r2SCAN gives hP12-WB2 (P63/mmc) a Cv (T = 50 K) of 6.0 J/(mol K), a Cv (T = 100 K) of 17.4 J/(mol K), a Cv (T = 200 K) of 34.5 J/(mol K), a Cv (T = 298 K) of 48.0 J/(mol K), a Cv (T = 600 K) of 65.7 J/(mol K) and a Cv (T = 1000 K) of 71.1 J/(mol K).
r²SCAN+U predicts that KCoO2 (P4/nmm) has a Cv (T = 50 K) of 15.2 J/(mol K), a Cv (T = 100 K) of 40.4 J/(mol K), a Cv (T = 200 K) of 69.2 J/(mol K), a Cv (T = 298 K) of 82.0 J/(mol K), a Cv (T = 600 K) of 94.4 J/(mol K) and a Cv (T = 1000 K) of 97.6 J/(mol K).
r2SCAN predicts that orthorhombic TlCuZrS$_{3}$ (Cmcm) has a Cv (T = 50 K) of 51.0 J/(mol K), a Cv (T = 100 K) of 91.2 J/(mol K), a Cv (T = 200 K) of 127.8 J/(mol K), a Cv (T = 298 K) of 139.2 J/(mol K), a Cv (T = 600 K) of 147.0 J/(mol K) and a Cv (T = 1000 K) of 148.8 J/(mol K).
r2SCAN predicts that HoIrGe2 (Immm) has a Cv (T = 50 K) of 36.0 J/(mol K), a Cv (T = 100 K) of 68.8 J/(mol K), a Cv (T = 200 K) of 89.6 J/(mol K), a Cv (T = 298 K) of 94.8 J/(mol K), a Cv (T = 600 K) of 98.4 J/(mol K) and a Cv (T = 1000 K) of 99.2 J/(mol K).
r²SCAN+rVV10 gives Ba2MnS3 (Pnma) a Cv (T = 50 K) of 48.0 J/(mol K), a Cv (T = 100 K) of 97.2 J/(mol K), a Cv (T = 200 K) of 131.4 J/(mol K), a Cv (T = 298 K) of 141.0 J/(mol K), a Cv (T = 600 K) of 147.6 J/(mol K) and a Cv (T = 1000 K) of 148.8 J/(mol K).
r2SCAN gives güggenite (Cu$_{2}$MgO$_{3}$) a Cv (T = 50 K) of 14.4 J/(mol K), a Cv (T = 100 K) of 45.6 J/(mol K), a Cv (T = 200 K) of 94.8 J/(mol K), a Cv (T = 298 K) of 118.8 J/(mol K), a Cv (T = 600 K) of 140.4 J/(mol K) and a Cv (T = 1000 K) of 146.4 J/(mol K).
r²SCAN+rVV10 predicts that tetragonal AuGaSe$_{2}$ (I$\bar{4}$2m) has a Cv (T = 50 K) of 42.0 J/(mol K), a Cv (T = 100 K) of 70.8 J/(mol K), a Cv (T = 200 K) of 90.0 J/(mol K), a Cv (T = 298 K) of 95.2 J/(mol K), a Cv (T = 600 K) of 98.4 J/(mol K) and a Cv (T = 1000 K) of 99.2 J/(mol K).
r2SCAN gives tetragonal LaYV$_{2}$O$_{8}$ (I$\bar{4}$m2) a Cv (T = 50 K) of 37 J/(mol K), a Cv (T = 100 K) of 104 J/(mol K), a Cv (T = 200 K) of 184 J/(mol K), a Cv (T = 298 K) of 224 J/(mol K), a Cv (T = 600 K) of 272 J/(mol K) and a Cv (T = 1000 K) of 289 J/(mol K).
r2SCAN predicts that tetragonal BaMoO$_{4}$ (barium molybdate(VI)) (I4$_{1}$/amd) has a Cv (T = 50 K) of 36.6 J/(mol K), a Cv (T = 100 K) of 69.0 J/(mol K), a Cv (T = 200 K) of 100.2 J/(mol K), a Cv (T = 298 K) of 115.8 J/(mol K), a Cv (T = 600 K) of 137.4 J/(mol K) and a Cv (T = 1000 K) of 144.6 J/(mol K). In experiments on BaMoO4 (I41/a), the heat capacity is 118.4 J/(mol K) (298.15 K, low-temperature calorimetry).
r2SCAN predicts that Sr2CaAl2P4 (C2/m) has a Cv (T = 50 K) of 46.8 J/(mol K), a Cv (T = 100 K) of 115.2 J/(mol K), a Cv (T = 200 K) of 180.0 J/(mol K), a Cv (T = 298 K) of 201.6 J/(mol K), a Cv (T = 600 K) of 218.7 J/(mol K) and a Cv (T = 1000 K) of 222.3 J/(mol K).
r2SCAN predicts that tetragonal ZnRuSbO$_{6}$ (P4$_{2}$nm) has a Cv (T = 50 K) of 19.8 J/(mol K), a Cv (T = 100 K) of 63.0 J/(mol K), a Cv (T = 200 K) of 129.6 J/(mol K), a Cv (T = 298 K) of 167.4 J/(mol K), a Cv (T = 600 K) of 207.0 J/(mol K) and a Cv (T = 1000 K) of 217.8 J/(mol K).
r²SCAN+U gives quadruple perovskite CaCu$_{3}$Mn$_{4}$O$_{12}$ (Im$\bar{3}$) a Cv (T = 50 K) of 26 J/(mol K), a Cv (T = 100 K) of 120 J/(mol K), a Cv (T = 200 K) of 282 J/(mol K), a Cv (T = 298 K) of 370 J/(mol K), a Cv (T = 600 K) of 460 J/(mol K) and a Cv (T = 1000 K) of 484 J/(mol K).
r2SCAN gives Na3AuS2 (R-3c) a Cv (T = 50 K) of 48.0 J/(mol K), a Cv (T = 100 K) of 97.8 J/(mol K), a Cv (T = 200 K) of 131.4 J/(mol K), a Cv (T = 298 K) of 140.4 J/(mol K), a Cv (T = 600 K) of 147.0 J/(mol K) and a Cv (T = 1000 K) of 148.8 J/(mol K).
r2SCAN gives monoclinic MgZn$_{2}$TeO$_{6}$ (C2/c) a Cv (T = 50 K) of 24 J/(mol K), a Cv (T = 100 K) of 70 J/(mol K), a Cv (T = 200 K) of 143 J/(mol K), a Cv (T = 298 K) of 185 J/(mol K), a Cv (T = 600 K) of 229 J/(mol K) and a Cv (T = 1000 K) of 242 J/(mol K).
r2SCAN predicts that tetragonal Ti$_{2}$Bi (I4/mmm) has a Cv (T = 50 K) of 24.6 J/(mol K), a Cv (T = 100 K) of 50.1 J/(mol K), a Cv (T = 200 K) of 66.9 J/(mol K), a Cv (T = 298 K) of 71.1 J/(mol K), a Cv (T = 600 K) of 73.8 J/(mol K) and a Cv (T = 1000 K) of 74.4 J/(mol K).
r²SCAN+rVV10 predicts that monoclinic La$_{4}$N$_{2}$Te$_{2}$Se (C2/m) has a Cv (T = 50 K) of 86.4 J/(mol K), a Cv (T = 100 K) of 146.7 J/(mol K), a Cv (T = 200 K) of 189.9 J/(mol K), a Cv (T = 298 K) of 206.1 J/(mol K), a Cv (T = 600 K) of 219.6 J/(mol K) and a Cv (T = 1000 K) of 222.3 J/(mol K).